{"compound": "CdZrF6 (cadmium hexafluorozirconate)", "space_group": "#225", "system": "(001) slab, d_slab = 8.4 Å", "method": "GW (G₀W₀@r2SCAN)", "calculated band gap [eV]": 10.16}
{"compound": "calcium vanadium oxide CaV4O10", "space_group": "#25", "system": "(011) slab, top layer a half layer of O, then VO and O", "method": "r2SCAN meta-GGA", "work function [eV]": 6.32}
{"compound": "AgAu", "space_group": "Pmmn", "method": "r2SCAN meta-GGA", "permittivity at 633 nm (ε1)": -15, "permittivity at 633 nm (ε2)": 3.9}
{"compound": "intermetallic CoAu2SnIn", "space_group": "#156", "method": "PBEsol+DMFT", "largest lasting moment of a d shell in the paramagnet [μB]": 0.620, "largest instantaneous moment of a d shell [μB]": 1.493, "mass enhancement of the quasiparticles": 1.781}
{"compound": "zirconium telluride Zr5Te6", "space_group": "#164", "system": "Na incorporated on the Zr sublattice (Na(Zr)) (site 1 of 4), site fraction 1/15", "method": "r2SCAN meta-GGA", "substitution energy [eV]": 0.99}
{"compound": "ZnGa2Te3S", "space_group": "P1", "method": "r2SCAN+rVV10", "quadrupole coupling size (S) [MHz]": 16.9, "highest NQR line (S) [MHz]": 8.80}
{"compound": "copper mercury aluminum selenide CuHg2AlSe4", "space_group": "#82", "system": "evaluated at temperature T = 300 K", "method": "r2SCAN+rVV10", "frequency below which heat is carried (50%) [cm-1]": 18, "frequency below which heat is carried (90%) [cm-1]": 88}
{"compound": "Bi2Se2S", "space_group": "#62", "system": "N incorporated on the S sublattice (N(S))", "method": "r2SCAN+rVV10 with HSE06 band edges", "transition level above valence band (+3/+2) [eV]": 0.40, "transition level below conduction band (+3/+2) [eV]": 1.14, "transition level above valence band (+2/+1) [eV]": 0.54, "transition level below conduction band (+2/+1) [eV]": 1.00, "transition level above valence band (+1/-1) [eV]": 0.56, "transition level below conduction band (+1/-1) [eV]": 0.98}
{"compound": "yttrium iron aluminum carbide Y2Fe2Al2C", "space_group": "#12", "method": "r2SCAN meta-GGA", "Neel temperature [K]": 473, "mean field temperature [K]": 964, "Curie Weiss temperature [K]": 153, "magnon bandwidth [meV]": 280, "fastest magnon speed [km/s]": 46}
{"compound": "InCrSe3", "space_group": "Pnma", "method": "r2SCAN+rVV10", "mean phonon frequency (In) [cm-1]": 129, "mean phonon frequency (Cr) [cm-1]": 216, "mean phonon frequency (Se) [cm-1]": 150}
{"compound": "intermetallic TaCrMnGa", "space_group": "#216", "method": "r2SCAN + SOC", "orbital moments (spins along a, Ta) [μB]": -0.045, "orbital moments (spins along a, Cr) [μB]": -0.045}
{"compound": "intermetallic Ta4MoMn", "space_group": "#123", "method": "r2SCAN meta-GGA", "nearest neighbours (Ta–Mn) [Å]": 2.68, "nearest neighbours (Ta–Mo) [Å]": 2.75}
{"compound": "C26H10N4S4", "space_group": "P-1", "experiment": "a = 7.523, b = 7.887, c = 9.25 Å (single crystal, single-crystal X-ray diffraction, on the paper's own axes)", "method": "r2SCAN+D3(BJ)", "lattice constant a [Å]": 7.481, "lattice constant b [Å]": 7.790, "lattice constant c [Å]": 9.193, "density [g/cm³]": 1.643, "mean distance to the nearest neighbour [Å]": 1.239}
{"compound": "intermetallic RbK3Au2Bi2", "space_group": "#6", "method": "r2SCAN+rVV10", "electrons per atom (filled shells, Rb 4p)": 6.0, "band centre from the valence band top (filled shells, Rb 4p) [eV]": -12.09, "electrons per atom (filled shells, K 3p)": 6.0, "band centre from the valence band top (filled shells, K 3p) [eV]": -14.86, "electrons per atom (filled shells, Au 5d)": 9.8, "band centre from the valence band top (filled shells, Au 5d) [eV]": -3.60}
{"compound": "intermetallic MoIr8", "space_group": "#139", "method": "HISS", "density of states within about 0.2 eV of the Fermi level [states/eV per atom]": 0.547}
{"compound": "Gd2VO4(PO4)", "space_group": "I-4m2", "method": "r2SCAN meta-GGA", "Curie temperature [K]": 3.3, "mean field temperature [K]": 5.2, "Curie Weiss temperature [K]": -5.0, "magnon bandwidth [meV]": 0.43}
{"compound": "strontium nickel arsenide SrNi5As3", "space_group": "#63", "method": "r2SCAN meta-GGA", "density [g/cm³]": 7.50, "energy above competing phases [meV/atom]": -61, "cohesive energy [eV/atom]": 4.29, "states at Fermi level [per eV per atom]": 0.51}
{"compound": "scandium zirconium nitride ScZrN2", "space_group": "#166", "method": "PBEsol with the coupling to phonons", "Sommerfeld coefficient γ [mJ/(mol K²)]": 3.32}
{"compound": "CaTa4O11", "space_group": "P6322", "system": "(11-22) surface", "method": "r2SCAN meta-GGA", "surface energy [J/m2]": 1.31}
{"compound": "C12H14Br2N2PdS", "space_group": "P-1", "method": "r2SCAN+rVV10 shifted to the HSE06 gap", "onset of direct absorption at 1 per μm [eV]": 3.75, "calculated onset above band gap [eV]": 0.11, "direct absorption at 589 nm [per μm]": 0.00, "efficiency of an ideal solar cell 0.5 μm thick by direct absorption [%]": 0.4}
{"compound": "α-calcium pentafluoroaluminate", "space_group": "#15", "system": "native Ca interstitial (Ca(i))", "method": "DD-RSH-CAM", "remark": "further charges may be stable", "transition level above valence band (+2/+1) [eV]": 11.72, "transition level below conduction band (+2/+1) [eV]": 2.65, "transition level above valence band (+1/0) [eV]": 12.87, "transition level below conduction band (+1/0) [eV]": 1.50}
{"compound": "cubic strontium titanium oxide", "space_group": "#221", "experiment": "C11 = 311.6 GPa (cubic perovskite, single crystal, 295 K, resonant ultrasound spectroscopy), C44 = 120.8 GPa (cubic perovskite, single crystal, 295 K, resonant ultrasound spectroscopy)", "method": "r2SCAN meta-GGA", "elastic constant C11 [GPa]": 352, "elastic constant C33 [GPa]": 352, "elastic constant C44 [GPa]": 123, "elastic constant C66 [GPa]": 123}
{"compound": "I-43m Li3NbO4(110) on F-43m NbRuSb(110)", "method": "r2SCAN+rVV10 with HSE06 band edges", "valence offset (film less substrate) [eV]": -3.66, "conduction offset (film less substrate) [eV]": 0.826}
{"compound": "copper aluminum gallium selenide Cu2AlGaSe4", "space_group": "#82", "method": "PBEsol+SOC", "hole mass (harmonic mean over directions) [m_e]": 0.189}